According to r2SCAN, Ge4La3Rh4 (#71) has a R(450 nm) of 46 %, a R(550 nm) of 43 %, a R(633 nm) of 47 % and a R(650 nm) of 49 %. According to r²SCAN with HSE06 band edges, Al_N in Al3NO3 (#166) has an E_ZPL (hole capture, initial charge +1) of 4.16 eV, an E_rel (h⁺ capture at q = +1) of 1.54 eV, a mean phonon energy of the q → q + 1 hole-capture transition with q = +1 of 63 meV, a lower bound on the HR factor for hole capture at charge +1 of 24.3, a classical NMP hole-capture barrier (initial charge state +1) of 1.12 eV and an emission peak energy for radiative hole capture in charge state +1 of 2.62 eV. At the r2SCAN level, AgCu2Zn (#59) shows a 3d orbital population per Cu atom (occupied states) of 9.8, a copper 3d band centre (filled states only, Fermi level at zero) of -2.95 eV, a 4d orbital population per Ag atom (occupied states) of 9.8, a silver 4d band centre (filled states only, Fermi level at zero) of -5.45 eV, a 3d orbital population per Zn atom (occupied states) of 10 and a zinc 3d band centre (filled states only, Fermi level at zero) of -7.69 eV. At the DD-RSH-CAM+SOC level, MoO12Y6 (#148) (+3% shear strain between [11-20] and [1-100]) shows a calculated band gap E_g of 4.76 eV. At the r2SCAN level, Ni45Hf31P24 glass (at.%) (remark: a learned potential made the glass) shows a DC electrical resistivity at 300 K in the Kubo–Greenwood formalism of 251 μΩ-cm. At the r²SCAN+U level, MnO4Zn3 (#31) shows a mean Mn spin magnetic moment including the spin polarization it induces of 5 Bohr magnetons. At the r2SCAN level, trinickel silicide (#194) shows a bulk modulus K of 240 GPa. According to r²SCAN+rVV10 with HSE06 band edges, v_Cd in Cd4MgTe5 (#119) (site 4e at 0 0 0.2) (remark: further charges may be stable) has a number of unpaired electrons per defect of charge +2 of 0.00, a number of unpaired electrons per defect of charge 0 of 0.00, a number of unpaired electrons per defect of charge -1 of 1 and a number of unpaired electrons per defect of charge -2 of 0.00. According to HSE06, Mg14NiO16Zn (#47) has a calculated band gap E_g of 5.12 eV. According to r²SCAN+rVV10, Bi2Cu2LaO4Se2 (#139) has a L* of 57, a CIELAB a* of -1, a colour coordinate b* of 2 and a C* (CIELAB color) of 3. At the r2SCAN level, NbTa6W2 (#12) shows a stiffness coefficient c44 of 62.6 GPa, a stiffness coefficient c55 of 71.6 GPa, a stiffness coefficient c66 of 68.8 GPa, a stiffness coefficient c15 of 0.6 GPa, a stiffness coefficient c25 of 2.4 GPa and a stiffness coefficient c35 of -0.9 GPa. According to vdW-DF3-opt1, AlAs4Ga2In (#160) has an E_f of -0.34 eV per atom. According to r²SCAN+rVV10, Al2Mg2Se3Te2 (#164) has an average volume per atom of 26.0 A^3/atom. According to r2SCAN, Ca2CuSi (#11) has a 3d orbital population per Cu atom (occupied states) of 9.8, a copper 3d band centre (filled states only, Fermi level at zero) of -3.18 eV, a 3p orbital population per Si atom (occupied states) of 4.2 and a silicon 3p band centre (filled states only, Fermi level at zero) of -2.03 eV. At the r²SCAN+rVV10 level, Sr4N2Br (R-3m) shows a zz component of the N electric-field-gradient tensor in its principal axis system of 0.97 ×10²¹ V/m², a N-site field-gradient asymmetry parameter of 0.00, an absolute value of eQV_zz/h at the nitrogen nucleus of 0.479 MHz, a highest zero-field quadrupole resonance frequency of the N nuclei of 0.359 MHz, a zz component of the Br electric-field-gradient tensor in its principal axis system of 7.33 ×10²¹ V/m² and a Br-site field-gradient asymmetry parameter of 0.00. According to r2SCAN, Sr2BiPdO6 (P21/c) has an E_f of -1.80 eV per atom. At the r2SCAN level, Sc3SiCP2N (Pm) shows an E_f of -1.07 eV per atom. According to HSE06, Be on Ga's site next to interstitial H in β-Ga2O3 (C2/m) (remark: shallow levels aren't counted) has a q_max (most positive stable charge) of 1 e and a minimum stable charge of 0 e. At the r²SCAN+rVV10 level, Cl3S3TiZr2 (#59) shows a minimum plasma energy over polarizations of 0.07 eV, an E_p,mid/E_p,max of the three principal plasma energies of 0.10, an integrated solar absorptance A_sol of an optically flat surface of 67 %, a visible light transmittance of a film 10 nm thick of 78 %, a quasi-static Q_LSPR (−ε_1/ε_2) at 633 nm of 0.00 and a 633 nm reflectivity of 18 %. At the PBEsol level, a neutral La vacancy in La2CuZnSi2 (P-6m2) (24-atom cell, from the pure elements) shows a defect formation enthalpy ΔH_f of 4.08 eV. At the r2SCAN level, CoHf3N (#63) shows a saturation magnetization of 0.11 T and a Fermi-level spin polarization of 8 %. According to PBEsol, Rb2KAg3Sb2 (R-3m) (+1% biaxial strain in the (10-10) plane) has an E_strain of 0.529 meV per atom and a half-trace of the in-plane stress tensor (compression negative) of 0.277 GPa. According to r²SCAN+rVV10, C10H11N3O2 (#2) has an effective mass of holes in a direction inclined at 6° to [10−1] of 1.7 mₑ, an effective mass of holes in a direction inclined at 17° to [101] of 3.4 mₑ and an effective mass of holes at 3° to the ac-plane normal of 34 mₑ. According to r²SCAN+rVV10, GeScSe3(010) (#36) (Se termination above Se and Ge) has a workfunction of 5.76 eV. According to r²SCAN+rVV10, ZnTe (110) on top of CuGaTe2 (110) has an interface separation work (W_sep) of 0.91 J/m2, a minimum film–substrate interatomic distance of 2.54 angstrom and an interfacial dipole of -0.04 eV. At the r²SCAN with HSE06 band edges level, v_O in CaF2Na2O7Si2Zr (#14) (site 4e at 0.13 0.52 0.23, in the growth that favours it most) (remark: further charges may be stable) shows a formation energy ΔE_f with the Fermi level at the center of the bandgap of 0.47 eV. At the r²SCAN+U level, Ca2MoO6Sc (#14) shows a stiffness coefficient c44 of 85.4 GPa, a stiffness coefficient c55 of 81.7 GPa, a stiffness coefficient c66 of 101 GPa, a stiffness coefficient c15 of 2.8 GPa, a stiffness coefficient c25 of -1.3 GPa and a stiffness coefficient c35 of -4.4 GPa. According to r²SCAN+SOC, BaGe3Zn (#107) has a density of states N(E) averaged over approximately E_F ± 0.2 eV of 0.283 states/eV per atom. According to BLYP, PtTe (R-3m) has a lattice parameter a of 4.075 angstrom and a c-axis lattice parameter of 22.461 angstrom. Experiment gives it a = 3.953, c = 19.794 Å (single crystal, 200 K, single-crystal X-ray diffraction). At the HSE06+SOC level, hole carriers in Ge4SSe3 (#2) shows a Seebeck coefficient S at T = 300 K and doping concentration 1e+18 cm⁻³ of 524 μV/K, a Seebeck coefficient S at T = 300 K and doping concentration 1e+19 cm⁻³ of 329 μV/K, a Seebeck coefficient S at T = 300 K and doping concentration 1e+20 cm⁻³ of 161 μV/K and a Seebeck coefficient S at T = 300 K and doping concentration 1e+21 cm⁻³ of 55 μV/K. At the r2SCAN level, Al2AuFe (#123) shows a largest sphere-integrated spin magnetisation of 1.51 Bohr magnetons. At the r2SCAN level, Al3GaP2Sb2 (#115) (+2% uniaxial strain along [001], other dimensions held) shows a wavenumber of the lowest-lying optical phonon at the Brillouin zone centre (negative if imaginary) of 59.49 cm^-1.